First-principles data

Zr<sub>2</sub>InBi<sub>2</sub> (P4/mbm) by r2SCAN+rVV10 => V<sub>zz</sub>(Zr) -4.31 ×10²¹ V/m², asymmetry parameter of the electric field gradient at Zr 0.50, Zr quadrupolar coupling magnitude 18.3 MHz, highest ν<sub>NQR</sub>(Zr) 5.27 MHz, V<sub>zz</sub>(In) 34.8 ×10²¹ V/m², asymmetry parameter of the electric field gradient at In 0.00
post-perovskite calcium stannate by GW (G₀W₀@PBEsol) => calculated electronic band gap 4.24 eV; vs experimental value: CaSnO3 (Pnma): band gap = 4.6 eV (powder, diffuse reflectance)
B1 lanthanum monosulfide by B3LYP => aggregate shear modulus 38.0 GPa, Young's modulus of a randomly oriented polycrystal 98.2 GPa, ν (polycrystalline) 0.292, elastic stiffness coefficient c<sub>11</sub> 176 GPa, elastic stiffness coefficient c<sub>12</sub> 29.8 GPa, elastic stiffness coefficient c<sub>13</sub> 29.8 GPa
skutterudite CeFe4As12 by r2SCAN meta-GGA => shear modulus 103 GPa, E-modulus 244 GPa, Poisson ratio 0.18, volumetric mass density 7.42 g/cm^3, bulk modulus −V(∂P/∂V) 126 GPa, elastic anisotropy (universal index) 0.08
La<sub>2</sub>SbSe (P4/mmm) by PET-OMat-S (machine-learned potential) => lowest ω<sub>opt</sub>(Γ) (< 0 if imaginary) 60.68 cm^-1
P63/mmc Ti2GaC(0001) on P63/mmc K3Bi(0001) by r2SCAN+rVV10 (remark: this method failed a lab check: work of separation) => W<sub>sep</sub> 1.01 J/m2
GdY<sub>3</sub>O<sub>6</sub> (C2) by r2SCAN meta-GGA => phonon free energy at 50 K 58 meV atom⁻¹, phonon free energy at 100 K 56 meV atom⁻¹, phonon free energy at 200 K 47 meV atom⁻¹, phonon free energy at 298 K 30 meV atom⁻¹, phonon free energy at 600 K -61 meV atom⁻¹, phonon free energy at 1000 K -239 meV atom⁻¹
cubic SrVO3 (Pm-3m) by r2SCAN+U => shear modulus 102 GPa, E-modulus 260 GPa, Poisson ratio 0.28, volumetric mass density 5.45 g/cm^3, bulk modulus −V(∂P/∂V) 193 GPa, elastic anisotropy (universal index) 0.13; vs experimental value: shear modulus = 90 GPa, Young's modulus = 224 GPa
Ba<sub>2</sub>ZnSi<sub>2</sub>O<sub>7</sub> (C2/c) by PBE+D3 => optical dielectric constant 3.18
LiBa<sub>2</sub>CuP<sub>2</sub> (P-6m2) by DFT (PBEsol) => Hill shear modulus 35.49 GPa, Hill Young's modulus E<sub>H</sub> 87.16 GPa, elastic stiffness coefficient c<sub>11</sub> 104.1 GPa, elastic stiffness coefficient c<sub>12</sub> 28.06 GPa, elastic stiffness coefficient c<sub>13</sub> 31.85 GPa
KSrCoBr<sub>5</sub> (C2/c) by r2SCAN+U+rVV10 shifted to the HSE06 gap => refractive index at 589 nm for light polarized almost perpendicular to the bc plane 1.72, refractive index along the b axis at 589 nm 1.73, index of refraction at 589 nm for light polarized 4° from the c-axis 1.73
PtIn (P63/mmc), neutral Pt vacancy by r2SCAN with the RPA's correction => V_Pt formation energy (RPA-corrected) 1.70 eV
Sc<sub>4</sub>AgZn<sub>5</sub> (P4/mmm) by r2SCAN meta-GGA => average volume per atom 17.8 Å³/atom
TlHgInI2 (P21/m) by r2SCAN+rVV10 => E<sub>f</sub> -0.46 eV per atom
Rb2B10O14(OH)4·H2O (P-1) by HSE06 hybrid DFT => calculated E<sub>g</sub>^dir 7.78 eV, calculated electronic band gap E<sub>g</sub> with SOC included 7.72 eV
Ba<sub>2</sub>Ir<sub>2</sub>Al<sub>7</sub>In (P2/m) by mBEEF (remark: doubtful) => electronic density of states near the Fermi level (within about 0.4 eV) 0.302 states/eV per atom